Calculated properties

Sc2Cu4Ga3 (Cmce)
functional: r2SCAN
energy width ΔE of the hyperbolic window: 0.00 eV
average interband ε₂ between 800 and 2500 nm: 50

Bi2Pb2O4Te (I4/mmm, #139), orbitals: Bi O Pb Te
functional: r2SCAN+rVV10
O p contribution to the monolayer conduction band minimum: 3 %
monolayer CBM Pb(s) fraction: 1 %
Pb p contribution to the monolayer conduction band minimum: 9 %
monolayer CBM Te(s) fraction: 8 %
Te p contribution to the monolayer conduction band minimum: 0.00 %

InNi2Pd (P4/mmm, #123), biaxially strained by +2% in the (001) plane
functional: CHGNet 0.3.0 (machine-learned potential)
mean atomic volume: 14.4 A^3/atom

CaPt2Sb2 (P21/m)
functional: r2SCAN
C46: -2.6 GPa

HgF (dimercury difluoride) (I4/mmm, #139), at 4 GPa
functional: r2SCAN+D3(BJ)
minimum optical phonon frequency ω_min at the Γ point (imaginary modes negative): 44.90 cm⁻¹

CuPdTaTi (P4mm, #99)
functional: r2SCAN
main component V_zz of the EFG tensor at Cu: -1.00 ×10²¹ V/m²
EFG asymmetry parameter η at the Cu site: 0.00
Cu quadrupolar coupling constant C_Q (absolute value): 5.34 MHz
highest pure quadrupole resonance frequency of copper: 2.67 MHz

LiGdP4O12 (lithium gadolinium tetraphosphate) (C2/c, #15)
functional: r2SCAN
specific heat at constant volume at 298 K: 0.584 kJ/(kg K)

Al2GaN3 (Imm2, #44), biaxially strained by -1% in the (001) plane
functional: GLLB-SC
calculated E_g (direct): 5.206 eV
experiment: Al2GaN3 (alloy, P63mc): band gap 4.87 eV (film, optical transmittance and reflectance)

ZnAg2GeSe4 (I-4, #82)
functional: r2SCAN
remark: without LO-TO splitting
highest optical phonon frequency at Γ: 260 cm⁻¹

ZnCu2La8 (C2/m, #12)
functional: r2SCAN
mean atomic volume: 30.2 A^3/atom

AgZn(SO4)2 (C2/m)
functional: PBEsol+U
largest ω_LO among the polar modes: 1189 cm⁻¹

W2SnO8 (P2/c, #13), calculated at 300 K
functional: r2SCAN
frequency ω at which the normalized cumulative κ_L of 100 nm grains reaches 50%: 68 cm⁻¹
frequency ω at which the normalized cumulative κ_L of 100 nm grains reaches 90%: 229 cm⁻¹

Ag2BeSnSe4 (I-4)
functional: r2SCAN and r2SCAN+rVV10
highest linear electro-optical (Pockels) coefficient: 7.98 pm/V
(n³r)_max: 190 pm/V
maximum electro-optic figure of merit n³r/ε (ε along the field): 17.4 pm/V

CSe2 (carbon diselenide) (Cmce, #64)
functional: SevenNet-0 (machine-learned potential)
remark: doubtful: it includes the strain energy of another functional's geometry
ΔE (vs. P42/mnm phase): -6.54 meV atom⁻¹

NiFe2V (R-3m, #166)
functional: PBEsol
remark: doubtful: the cell is unstable against strain in DFT
elastic constant C11: 264.5 GPa
elastic constant C12: 188.9 GPa
elastic constant C13: 90.16 GPa
elastic constant C33: 388.9 GPa
elastic constant C44: -28.23 GPa

ZnHgBe2TeSe3 (Cm, #8), biaxially strained by -1.6% in the (001) plane
functional: PET-MAD-S 1.6 (machine-learned potential)
strain energy: 4.001 meV atom⁻¹
⟨σ_∥⟩ (tension positive): -1.741 GPa